diamond cubic Si (Fd-3m): calculated and measured properties

### Electron mass
| source | value | notes |
|---|---|---|
| HSE06 with spin-orbit coupling where it matters, over all directions | 0.27 m_e | calculated |
| r2SCAN | 0.28 m_e | calculated |
| PBE | 0.269 m_e | calculated |
| measured | 1.08 m_e | density-of-states |
| measured | 0.26 m_e | diamond, 300 K |
| measured | 1.1 m_e | averaged mass |
| measured | 1.062 m_e | 300 K, density-of-states |

### Lattice constant a
| source | value | notes |
|---|---|---|
| r2SCAN | 5.441 Å | calculated |
| PBE+D3 | 5.421 Å | calculated |
| LDA | 5.402 Å | calculated |
| HSE06 | 5.437 Å | calculated |
| B3LYP | 5.486 Å | calculated |
| PBEsol | 5.434 Å | calculated |
| PBE0 | 5.439 Å | calculated |
| BLYP | 5.533 Å | calculated |
| r2SCANh | 5.439 Å | calculated |
| r2SCAN-L | 5.427 Å | calculated |
| rev-vdW-DF2 | 5.457 Å | calculated |
| PBE | 5.47 Å | calculated |
| MS2 | 5.434 Å | calculated |
| optB88-vdW | 5.47 Å | calculated |
| measured | 5.43 Å | 298 K |
| measured | 5.431 Å | cubic (FCC lattice) |

### C33
| source | value | notes |
|---|---|---|
| rVV10 | 150 GPa | calculated |
| PBE0 | 170 GPa | calculated |
| B3LYP | 163 GPa | calculated |
| optB88-vdW | 153 GPa | calculated |
| PBE+D3 | 156 GPa | calculated |
| LDA | 161 GPa | calculated |
| PBEsol | 156 GPa | calculated |
| AM05 | 156 GPa | calculated |
| revPBE | 150 GPa | calculated |
| HSE06 | 169 GPa | calculated |
| BLYP | 145 GPa | calculated |
| r2SCAN | 168 GPa | calculated |
| PBE | 153 GPa | calculated |
| r2SCANh | 171 GPa | calculated |
| measured | 166.1 GPa | single crystal, sample axes, axes 1 and 2 not cube axes, laser ultrasonics group velocity |
| measured | 165.7 GPa | single crystal, literature standard; sample axes, axes 1 and 2 not cube axes |

### Shear modulus
| source | value | notes |
|---|---|---|
| PBE0 | 69.2 GPa | calculated |
| PBEsol | 61.6 GPa | calculated |
| B3LYP | 70.4 GPa | calculated |
| HSE06 | 68.6 GPa | calculated |
| SevenNet-0 (machine-learned potential) | 51.12 GPa | calculated |
| Stillinger-Weber (force field) | 47.91 GPa | calculated |
| rVV10 | 62.86 GPa | calculated |
| SCC-DFTB (tight binding) | 61.96 GPa | calculated |
| r2SCAN | 69 GPa | calculated |
| HSEsol | 68.2 GPa | calculated |
| GFN1-xTB (tight binding) | 47 GPa | calculated |
| Tersoff (force field) | 51.68 GPa | calculated |
| PBE+D3 | 63.3 GPa | calculated |
| LDA | 63.94 GPa | calculated |
| measured | 64.1 GPa | - |
| measured | 68.1 GPa | treated as isotropic solid |
| measured | 63.7 GPa | diamond cubic, 300 K, square root of c44(c11-c12)/2 from single-crystal constants |
| measured | 67 GPa | diamond, 298 K, in the (111) plane |

### Highest zone-center phonon (calculated without LO-TO splitting)
| source | value | notes |
|---|---|---|
| PBEsol | 508.6 cm⁻¹ | calculated |
| GFN1-xTB (tight binding) | 439.8 cm⁻¹ | calculated |
| r2SCAN+D3 | 524 cm⁻¹ | calculated |
| rVV10 | 498 cm⁻¹ | calculated |
| r2SCAN | 518.1 cm⁻¹ | calculated |
| revPBE | 500 cm⁻¹ | calculated |
| Tersoff (force field) | 536 cm⁻¹ | calculated |
| PBE | 502.4 cm⁻¹ | calculated |
| LDA | 513.6 cm⁻¹ | calculated |
| optB88-vdW | 503 cm⁻¹ | calculated |
| PBE0 | 531 cm⁻¹ | calculated |
| PET-OMat, harmonic, on a structure that the potential relaxed and DFT didn't | 506 cm⁻¹ | calculated |
| RPBE | 497.8 cm⁻¹ | calculated |
| HSE06 | 528 cm⁻¹ | calculated |
| measured | 519.5 cm⁻¹ | diamond, Raman |

### Grüneisen parameter at 300 K
| source | value | notes |
|---|---|---|
| PBEsol | 0.389 | calculated |
| LDA | 0.417 | calculated |
| r2SCAN | 0.5 | calculated |
| PET-OMAD-S (machine-learned potential) | 0.324 | calculated |
| r2SCAN, quasi-harmonic to first order | 0.5 | calculated |
| PBE | 0.48 | calculated |
| measured | 0.466 | 295 K, from compiled thermal expansion |
| measured | 0.44 | diamond |

### Debye temperature
| source | value | notes |
|---|---|---|
| r2SCAN | 659.5 K | calculated |
| PBE | 630.9 K | calculated |
| r2SCAN+D4 | 657 K | calculated |
| LDA | 634 K | calculated |
| PBEsol | 624.8 K | calculated |
| B3LYP | 668 K | calculated |
| EDIP (force field) | 638.8 K | calculated |
| PBE0 | 661 K | calculated |
| modified Tersoff (force field) | 660.1 K | calculated |
| MACE-MPA-0 (machine-learned potential) | 561.9 K | calculated |
| AM05 | 627.5 K | calculated |
| HSE06 | 659 K | calculated |
| r2SCAN0 | 676 K | calculated |
| SevenNet-0 (machine-learned potential) | 573.8 K | calculated |
| measured | 650 K | diamond |

### C13
| source | value | notes |
|---|---|---|
| revPBE | 54 GPa | calculated |
| PBE0 | 63.1 GPa | calculated |
| r2SCAN+D4 | 62.9 GPa | calculated |
| optB88-vdW | 56 GPa | calculated |
| r2SCANh | 62.6 GPa | calculated |
| r2SCAN+rVV10 | 63.5 GPa | calculated |
| LDA | 64.3 GPa | calculated |
| PBE | 56.8 GPa | calculated |
| r2SCAN | 61.5 GPa | calculated |
| r2SCAN+D3 | 62.3 GPa | calculated |
| PBEsol | 62.4 GPa | calculated |
| OFR2 | 62.2 GPa | calculated |
| HSE06 | 62.4 GPa | calculated |
| RPBE | 52.9 GPa | calculated |
| measured | 67.4 GPa | single crystal, sample axes, axes 1 and 2 not cube axes, laser ultrasonics group velocity |
| measured | 63.9 GPa | single crystal, literature standard; sample axes, axes 1 and 2 not cube axes |

### Entropy at 300 K
| source | value | notes |
|---|---|---|
| PET-OMAD-S (machine-learned potential) | 20.1 J/(K mol Si) | calculated |
| PBE | 19.51 J/(K mol Si) | calculated |
| LDA | 19.36 J/(K mol Si) | calculated |
| PBEsol | 19.64 J/(K mol Si) | calculated |
| measured | 18.81 J/(mol K) | standard entropy, 298.15 K, evaluated compilation |
| measured | 19 J/(mol K) | standard entropy, diamond, 298 K |
| measured | 4.5 cal/(mol K) | standard entropy, cubic |

### C11
| source | value | notes |
|---|---|---|
| rSCAN | 169.1 GPa | calculated |
| PBEsol | 156.4 GPa | calculated |
| GFN1-xTB (tight binding) | 129.3 GPa | calculated |
| PBE0 | 170 GPa | calculated |
| WC | 152.2 GPa | calculated |
| OFR2 | 162 GPa | calculated |
| SevenNet-l3i5 (machine-learned potential) | 141.9 GPa | calculated |
| BEEF-vdW | 157 GPa | calculated |
| LDA | 161.1 GPa | calculated |
| PBE | 153 GPa | calculated |
| B3LYP | 163 GPa | calculated |
| revPBE | 149.9 GPa | calculated |
| BLYP | 145 GPa | calculated |
| HSE06 | 169 GPa | calculated |
| measured | 166 GPa | diamond, single crystal, pure |